Simulation summary

r²SCAN gives the V-Pd-Cu compound V₂Pd₄Cu₃ in C2/m a distance to the convex hull of 30 meV atom⁻¹, an energy of cohesion of 4.34 eV per atom, a total DOS at the Fermi energy of 0.63 per eV per atom, a bare Sommerfeld coefficient of 13.41 mJ/(mol K²) and a density of 9.77 g/cc.

PBEsol+DMFT predicts that the (101) surface of Nb₄NiAs (niobium nickel arsenide) in P4/mcc (slab thickness = 3.9 Å) has a γel of 11.796 mJ/(mol K²).

r²SCAN predicts that Au₂Al with 2/8 of the Al sublattice occupied by Bi (remark: it fails the test of stability) has a volume change on formation from the elements of 1.42 %, a formation enthalpy ΔHf of -0.1900 eV/atom and a ΔE vs. competing phases of 0.0593 eV/atom.

PET-OMAD-S (machine-learned potential) predicts that the Mg-Sc-Y-Al compound MgScYAl in F-43m has a lowest zone-center optical phonon frequency (negative if imaginary) of 179.1 cm⁻¹, an orientation-averaged linear thermal expansion coefficient αL(300 K) of 14.20 10⁻⁶/K, an average Grüneisen parameter at 300 K of 1.361, a molar heat capacity at constant pressure and 300 K of 94.60 J/(mol K) and an entropy S at T = 298.15 K of 125.76 J/(mol K).

r²SCAN predicts that Hf2ZrGeO8 in I-42m has a phonon entropy at 50 K of 14 J/(mol K), a phonon entropy at 100 K of 53 J/(mol K), a phonon entropy at 200 K of 140 J/(mol K), a phonon entropy at 298 K of 218 J/(mol K), a phonon entropy at 600 K of 394 J/(mol K) and a phonon entropy at 1000 K of 538 J/(mol K).

PBEsol+DMFT predicts that the (100) surface of Co2NiAg in I4/mmm (3.6 Å film) has a γel of 223.60 mJ/(mol K²).

r²SCAN gives TaNb₁₂Sb₃ (tantalum niobium antimonide) in Pmmm a distance to the convex hull of 0.0 meV atom⁻¹, an energy of cohesion of 6.08 eV per atom, a total DOS at the Fermi energy of 0.53 per eV per atom, a bare Sommerfeld coefficient of 19.8 mJ/(mol K²), a density of 9.36 g/cc and an E_form (SOC) of -0.283 eV per atom.

r²SCAN+rVV10 predicts that La₃Y₅Se₈ (lanthanum yttrium selenide) in R-3m has a distance to the convex hull of 9 meV atom⁻¹, an energy of cohesion of 5.63 eV per atom, a total DOS at the Fermi energy of 0.50 per eV per atom, a bare Sommerfeld coefficient of 19.0 mJ/(mol K²) and a density of 6.14 g/cc.

r²SCAN predicts that the Ti-V-Cr compound TiV₂Cr in Immm has a distance to the convex hull of 65 meV atom⁻¹, an energy of cohesion of 4.33 eV per atom, a total DOS at the Fermi energy of 1.09 per eV per atom, a bare Sommerfeld coefficient of 10.28 mJ/(mol K²) and a density of 5.94 g/cc.

PBEsol+DMFT gives Ti2WMoCo8 in P3m1 (+5.4% shear strain between [0001] and [1-100]) a γel of 86.58 mJ/(mol K²).

r²SCAN+U gives CuMnCrO₄ (copper manganese chromium oxide) in Imma a distance to the convex hull of 14 meV atom⁻¹, a total DOS at the Fermi energy of 0.09 per eV per atom, a bare Sommerfeld coefficient of 1.47 mJ/(mol K²) and a density of 5.40 g/cc.

r²SCAN+rVV10 predicts that K3Pd3As2 in R-3m has a distance to the convex hull of 0.0 meV atom⁻¹, an energy of cohesion of 3.24 eV per atom, a total DOS at the Fermi energy of 0.39 per eV per atom, a bare Sommerfeld coefficient of 7.36 mJ/(mol K²) and a density of 5.05 g/cc.

r²SCAN predicts that SrIrO₃ (strontium iridium oxide) in P6₃/mmc has a distance to the convex hull of 109 meV atom⁻¹, an energy of cohesion of 5.22 eV per atom, a total DOS at the Fermi energy of 0.38 per eV per atom, a bare Sommerfeld coefficient of 4.45 mJ/(mol K²), a density of 8.12 g/cc and an E_form (SOC) of -1.754 eV per atom. Experimentally, SrIrO3 (C2/c) has a Sommerfeld coefficient of 7 mJ/(mol K²) (roughly, from the heat capacity, on a polycrystal).

r²SCAN predicts that ScMgRuCu in F-43m has a distance to the convex hull of 110 meV atom⁻¹, an energy of cohesion of 4.21 eV per atom, a total DOS at the Fermi energy of 0.25 per eV per atom, a bare Sommerfeld coefficient of 2.32 mJ/(mol K²) and a density of 6.18 g/cc.

r²SCAN+D4, harmonic, at constant volume gives AlAsO3 in R-3 an isochoric heat capacity at 298 K from r2SCAN harmonic lattice dynamics of 85.5 J/(mol K).

r²SCAN predicts that the Cr-Pd-Pt compound CrPd₅Pt₂ in Pbam has a distance to the convex hull of 19 meV atom⁻¹, an energy of cohesion of 4.55 eV per atom, a total DOS at the Fermi energy of 1.37 per eV per atom, a bare Sommerfeld coefficient of 25.84 mJ/(mol K²), a density of 13.63 g/cc and an E_form (SOC) of -0.137 eV per atom.